According to r²SCAN, a dilute Al impurity in La₃Ni₃Zn [Cmcm] (remark: it replaces Zn) has a heat of solution at saturation of 0.13 eV and a change of volume of 2.8 Å³ per solute atom. At the HSE06@PBE level, CsIO₃ (caesium iodate) [R3m] shows a calculated smallest direct gap of 4.185 eV. In experiments on it, the band gap is 4.2 eV (powder). According to SevenNet-l3i5 (machine-learned potential), K6AsBi [P-6m2] (+0.5% biaxial strain in the (10-10) plane) has an energy relative to the unstrained cell of 0.117 meV/atom and a mean in-plane stress, positive in tension of 0.087 GPa. At the r2SCAN+rVV10 level, Tl₂SrNpSe₄ [P2/m] shows an electrons per atom (filled shells, Tl 6s) of 1.9, a band centre from the valence band top (filled shells, Tl 6s) of -4.64 eV, an electrons per atom (filled shells, Tl 6p) of 0.9, an electrons per atom (filled shells, Np 6d) of 2.3, an electrons per atom (filled shells, Np 5f) of 3.9 and a band centre from the valence band top (filled shells, Np 5f) of -1.29 eV.